At the DFT (PBEsol) level, Cr2Ti2HfN5 [R3m, No. 160] shows a density of states within about 0.2 eV of the Fermi level of 0.437 states/eV per atom, a spin polarisation near the Fermi level of 12.41 % and a largest spin moment on one atom of 2.165 μB.

At the DFT (r2SCAN) level, C and N on each other's sites in Zr8C5N3 [R-3m] (charge: 0) shows an energy to exchange two nearby atoms of -0.04 eV.

According to DFT (r2SCAN), an iodine-on-oxygen substitution (I_O) in melt-quenched amorphous Al40O60 (⟨E_f⟩ over sites, EF − E_VBM = 0 eV, reservoirs: I2 solid and O2 molecules) (remark: the same calculation in HSE06 failed its lab check; a learned potential made the glass) has a formation energy (charge +1) of 4.28 eV, a formation energy (charge 0) of 8.49 eV and a formation energy (charge -1) of 12.05 eV.

At the r²SCAN+rVV10 shifted to the HSE06 gap level, ZnKAs [P-6m2, No. 187] shows a calculated onset above band gap of 0.13 eV, an onset of direct absorption at 10 per μm of 1.99 eV, a direct absorption at 589 nm of 12 per μm and an efficiency of an ideal solar cell 0.5 μm thick by direct absorption of 28.1 %.

According to r²SCAN shifted to the HSE06 gap, WAmSrNaO6 [Cm, No. 8] has a refractive index at 589 nm (along b) of 2.03, a refractive index at 589 nm (at 5° from c) of 2.04 and a refractive index at 589 nm (nearly perpendicular to the bc plane) of 2.08.

According to DFT (r2SCAN), Cu3NiLa2 [Pmm2, No. 25] has a permittivity at 633 nm (ε1) of -6.3 and a permittivity at 633 nm (ε2) of 15.

At the DFT (r2SCAN) level, Li2U3V2O15 [I41/amd] shows a mean Bader basin volume (Li) of 3.6 Å³, a mean Bader basin volume (U) of 14.8 Å³, a mean Bader basin volume (V) of 7.6 Å³ and a mean Bader basin volume (O) of 17.4 Å³.

According to DFT (r2SCAN), MnCu4Ga [Cmmm] has a colour CIELAB (L*) of 78, a colour CIELAB (a*) of 5, a colour CIELAB (b*) of 6 and a colour CIELAB (C*) of 8.

At the DFT (r2SCAN) level, TiSr3Ge2O9 [P-3m1, No. 164] (T = 600 K) shows a cubic forces at classical thermal displacements percent of harmonic of 19, a four phonon percent of heat carrying phonons scattering of 16 and a tunnelling percent of conductivity of 27.

According to mBEEF, AlMoO2 [R-3m, No. 166] has a density of states within about 0.2 eV of the Fermi level of 0.256 states/eV per atom and a mean Fermi velocity of 6.708 10⁵ m/s.

According to DFT (r2SCAN), the complex formed by a lanthanum-on-zirconium substitution and a lanthanum-on-hafnium substitution (La_Zr–La_Hf) in ordered Hf0.5Zr0.5O2 [Pc, No. 7] (alloy with ordered site occupancy) (remark: the host may rearrange around La_Hf–La_Zr(+1); the host may rearrange around La_Hf(+1)) has a binding energy (positive if they attract) (La_Hf(+1) + La_Zr(0) → La_Hf–La_Zr(+1)) of 0.34 eV.

According to DFT (r2SCAN), Pd3In2Ga2 [Immm] has a plasma frequency of 6.18 eV, a rms Fermi velocity of 9.21 ×10⁵ m/s, a resistivity times mean free path of 12.3 ×10⁻¹⁶ Ω m², a lowest plasma frequency of 4.91 eV, a highest plasma frequency of 7.09 eV and a resistivity times mean free path along best axis of 9.60 ×10⁻¹⁶ Ω m².

According to DFT (r2SCAN), Al2NiHf3C [Fd-3m, No. 227] has a field gradient Vzz (Hf) of -25.9 ×10²¹ V/m², a field gradient's asymmetry (Hf) of 0.29, a quadrupole coupling size (Hf) of 2108 MHz, a highest NQR line (Hf) of 448 MHz, a field gradient Vzz (Ni) of -0.78 ×10²¹ V/m² and a field gradient's asymmetry (Ni) of 0.00.

At the r²SCAN+rVV10 level, black orthorhombic cesium lead iodide shows a band centre from the valence band top (filled shells, I 5p) of -1.60 eV.

According to rigid-ion Morse (force field), Mg2GeO4 (magnesium orthogermanate) [P-3m1, No. 164] has a bulk modulus of 108 GPa. Measurements on Mg2GeO4 (Pnma) find a bulk modulus of 120 GPa (Brillouin spectroscopy).

According to DFT (r2SCAN), ScPb2TaO6 [Amm2] (remark: doubtful) has a mean electron mass of 0.83 m_e.

At the DFT (r2SCAN) level, Pt2PdMgO6 [Cmmm, No. 65] shows a strongest infrared line of 614 cm-1, a strongest infrared line's intensity of 1550 km/mol, a total infrared intensity of 4293 km/mol and a highest polar longitudinal frequency of 737 cm-1.

According to DFT (r2SCAN), a hole trapped by its own lattice distortion in ordered PbZr0.75Ti0.25O3 [P1, No. 1] has a trapping energy of 0.26 eV, a level above valence band of 1.07 eV and a distortion energy of 0.81 eV.

At the r²SCAN+rVV10 level, SnAs [I4mm] shows a states at the Fermi level per eV per atom of its element (Sn 5s) of 0.11, a states at the Fermi level per eV per atom of its element (Sn 5p) of 0.18, a states at the Fermi level per eV per atom of its element (As 4s) of 0.028 and a states at the Fermi level per eV per atom of its element (As 4p) of 0.18.

According to DFT (r2SCAN), an isolated Fe solute atom in ThCr2Si2-type Ir2SmSi2 (remark: it replaces Ir) has a heat of solution at saturation of -0.05 eV and a change of volume of -2.6 Å³ per solute atom.

According to DFT (r2SCAN), Nd4Na5Ge4O16F [I-4, No. 82] (remark: 4f levels left out) has an energy above hull of 4 meV/atom and a density of 5.06 g/cm³.

At the r²SCAN+rVV10 level, Hg2MgSe2S [Cmc2_1, No. 36] shows a mean phonon frequency (Mg) of 251 cm-1, a mean phonon frequency (Hg) of 57 cm-1, a mean phonon frequency (Se) of 144 cm-1 and a mean phonon frequency (S) of 235 cm-1.

At the r²SCAN+rVV10 level, Hg2Tl2Se [R-3m] shows a calculated band gap of 0.0 eV.

At the r²SCAN+D3 level, Fe2P-type Pt2Ge [P-62m] shows a lattice constant a of 6.694 Å and a lattice constant c of 3.531 Å. Experiment gives it a = 6.68, c = 3.53 Å (Fe2P type).